Simulation summary

VTl₂RbF₆ in P2₁/c, #14 by r²SCAN+U -> V/N 18.7 A^3/atom
Pt₂Ta in Cmcm, #63, -1.5% [100] uniaxial strain by r2SCAN meta-GGA -> V/N 16.0 A^3/atom [observed: unstrained Pt2Ta (Cmcm): volume 15.90 Å³/atom (diffraction)]